Crystal & Space group & System & Method & Remark & Result & experimental value \\
\hline
gadolinium copper oxide & I4/mmm, #139 & - & r2SCAN & - & largest atomic magnetic moment 6.85 Bohr magnetons; magnetic polarization J 0.00 T; energy of the lowest non-ferromagnetic order relative to the ferromagnetic state -27 meV per magnetic atom & - \\
ZrSiC$_{2}$ & P3m1, #156 & (0001) plane strained biaxially by -1.5% & PBEsol & - & arithmetic mean of the Voigt and Reuss shear moduli 46.60 GPa; E$_{VRH}$ 128.3 GPa; stiffness matrix element C11 289.4 GPa; stiffness matrix element C12 93.70 GPa; stiffness matrix element C13 135.1 GPa & - \\
ZnIn2Te4 & I-42m & start: r²SCAN & GW (G₀W₀@r2SCAN) & - & calculated bandgap 1.7 eV & ZnIn2Te4 (β, chalcopyrite type): band gap 1.4 eV \\
rhombohedral germanium(II) telluride & - & under an applied pressure of 4.5 GPa & PET-OMAD-S (machine-learned potential) & doubtful & arithmetic mean of the Voigt and Reuss shear moduli 34.06 GPa; E$_{VRH}$ 88.86 GPa; stiffness matrix element C11 122.2 GPa; stiffness matrix element C12 40.00 GPa; stiffness matrix element C13 65.92 GPa; stiffness matrix element C33 93.93 GPa & GeTe (R3m) at ambient pressure: shear modulus 20 GPa (resonant ultrasound spectroscopy at room temperature), Young's modulus 50.9 GPa (resonant ultrasound spectroscopy at room temperature) \\
Ruddlesden-Popper K$_{3}$Mn$_{2}$F$_{7}$ & - & - & HSE06 & - & calculated lowest direct bandgap 5.00 eV & - \\
calcium difluoride & Pnma, #62 & - & PBE & - & density ρ 3.34 g/cc; decomposition energy (negative if stable) 52 meV atom⁻¹; cohesive energy per atom 5.28 eV atom⁻¹ & CaF2 (Fm-3m): density 3.18 g/cm³ (natural), cohesive energy 374 kcal/mol, or 5.41 eV per atom \\
Ag$_{2}$InGe & P4/mmm, #123 & - & LDA & - & DOS within ~0.2 eV of E$_{F}$ 0.333 states/eV per atom; mean Fermi speed 10.47 10⁵ m/s & - \\
LiBaPo$_{3}$ & Cmcm, #63 & - & r2SCAN+rVV10 & - & transparency bandwidth above the lowest plasmon energy 0.00 eV; hyperbolic bandwidth 2.14 eV; C* 46; L* 80; colour coordinate a* -2; b* 46 & - \\
LaRhSn & Pnma & - & r2SCAN & - & formation energy -0.9 eV atom⁻¹ & - \\
MgZr(BO3)2 & R-3 & - & PBE & - & volume per atom 10 Å³ per atom & - \\
Bi2TeSeS & R3m & - & r2SCAN+rVV10 & - & magnetic moment 0.0 μB/atom & - \\
MgP2 & Pna21 & - & r2SCAN & - & density ρ 2.07 g/cc; decomposition energy (negative if stable) 63 meV atom⁻¹; cohesive energy per atom 3.31 eV atom⁻¹ & - \\